Calculated properties

Formula  Space group  System  experiment  Theory  Remark  Result
Tm6MnSn2S14  P3  temperature: 300  -  HSE06  without scattering by spins  lattice contribution to the thermal conductivity at 300 K, maximum over all directions (Boltzmann transport, HSE06) 1.09 W m-1 K-1; isotropic average of κ$_l$ at 300 K in the absence of isotopic disorder (HSE06 Boltzmann transport calculation) 0.87 W m-1 K-1; lattice thermal conductivity along the a axis at 300 K from the Boltzmann transport equation with HSE06 0.75 W m-1 K-1; lattice thermal conductivity along the b axis at 300 K from the Boltzmann transport equation with HSE06 0.75 W m-1 K-1; phonon thermal conductivity along c at 300 K from Boltzmann transport calculations with the HSE06 hybrid functional 1.09 W m-1 K-1
Ga$_2$CuNi  Pnma  -  -  r2SCAN  -  EFG V$_{zz}$ (Ni) 2.47 ×10²¹ V/m²; electric field gradient asymmetry η at the nickel nucleus 0.64; Ni quadrupolar coupling constant C$_Q$ (absolute value) 9.66 MHz; highest NQR transition frequency for Ni 5.15 MHz; EFG V$_{zz}$ (Cu) -2.15 ×10²¹ V/m²; electric field gradient asymmetry η at the copper nucleus 0.78
Zr6PdC4  Cmcm  -  -  r2SCAN  -  resistivity–mean free path product along the worst axis 58.4 ×10⁻¹⁶ Ω m²
SnZnLa$_2$  Fm-3m  119Sn Mössbauer spectroscopy  -  r2SCAN  -  Sn isomer shift relative to CaSnO$_3$ or SnO$_2$ 2.01 mm/s; Mössbauer quadrupole splitting of tin 0.00 mm/s
Al$_2$ZnAgMg  I4mm  -  -  r2SCAN  -  resistivity–mean free path product along the worst axis 13.0 ×10⁻¹⁶ Ω m²
Sc3IrIn2Al3  P-62m  -  -  r2SCAN  -  resistivity–mean free path product along the worst axis 25.6 ×10⁻¹⁶ Ω m²
Pt$_3$PdSb$_8$  R-3  -  -  r2SCAN  -  NN Pt–Sb separation 2.69 angstrom; NN Pd–Sb separation 2.70 angstrom
MgCu$_2$SiSe$_3$S  Cm  F incorporated on the S sublattice  -  HSE06  -  transition level ε(1-/1+) measured from the VBM 1.41 eV; transition level ε(1-/1+) measured down from the CBM 0.80 eV
BiSr$_4$I$_5$  C2/m  excess electron self-trapped as a small polaron  -  r2SCAN+rVV10  no self-trapped carrier was found  stabilisation energy of the self-trapped state 0.00 eV
ordered AgGaSe$_{0.5}$S$_{1.5}$  C2  F incorporated on the S sublattice, Wyckoff 4c, x = 0.25, y = 0.23, z = 0.29, in the chemical potential limit that most favors the defect  -  r2SCAN with HSE06 band edges  -  defect formation energy at mid-gap 1.13 eV
Ru$_5$Mn  P-62m  -  -  r2SCAN + spin-orbit coupling  -  μ$_{orb}$ of Mn (spins ∥ a) 0.031 μ_B
Zr$_6$ON$_5$  C2/m  -  -  r2SCAN  -  ρ 7.25 g/cc; decomposition energy (negative if stable) 53 meV/atom; cohesive energy (E$_{coh}$) 7.14 eV/atom; N(E$_F$) 0.37 per eV per atom
Zn$_2$Au$_8$Y  C2/m  -  -  r2SCAN  -  L* (CIELAB colour) 87; redness (a*) -1; yellowness (b*) 6; C* (CIELAB color) 6
Ag$_2$SiO$_3$  Cmc2$_1$  -  Ag2SiO3 (P212121): volume 13.35 Å³/atom (diffraction)  r2SCAN  -  V/N 13.4 Å3/atom
orthorhombic LaYO$_3$(001) on a body-centered cubic Mo(110) substrate  -  -  -  r2SCAN+rVV10  this method missed its lab check  optical dielectric constant of the film along the surface normal 4.39
C$_{11}$H$_{19}$NO$_5$  P2$_1$  -  -  r2SCAN+rVV10  -  N 2p PDOS per atom integrated over occupied states 3.5; occupied N 2p band center relative to the valence band maximum -4.72 eV
Ba3CuTi2O8  C2/m  -  -  r2SCAN shifted to the HSE06 gap  -  zero-frequency electronic refractive index 1.88; electronic dielectric constant 3.55; refractive index n (λ = 589 nm) 1.91; birefringence in the long-wavelength limit 0.074; Δn(589 nm) 0.077; V-number 48
CuYS$_2$  P3m1  -  -  r2SCAN  -  conduction-band effective mass 0.84 m_0
KSnH  Ama2  -  -  AM05  -  V/N 27.8 Å3/atom
RuY$_6$S$_4$  Cmcm  -  -  r2SCAN  -  elastic tensor component C$_{55}$ 42.7 GPa; elastic tensor component C$_{66}$ 69.8 GPa
SrScF5  P-1  -  -  PBEsol  -  minimum optical phonon frequency ω$_{min}$ at the Γ point (imaginary modes negative) -137.9 1/cm; mean electronic dielectric constant ε$_∞$ 2.357; direction-averaged n(0) 1.535
Fe3B7O13Cl  R3c  at 300 K  -  r2SCAN+U  -  frequency ω at which the normalized cumulative κ$_L$ of 100 nm grains reaches 50% 91 1/cm; frequency ω at which the normalized cumulative κ$_L$ of 100 nm grains reaches 90% 330 1/cm
La5AuSi2  I4/mcm  -  -  r2SCAN  -  formation energy per atom -0.66 eV/atom
CdAu$_6$  R-3  using the Au$_6$Ga cell parameters  -  PBEsol  -  calculated electronic band gap 0.00 eV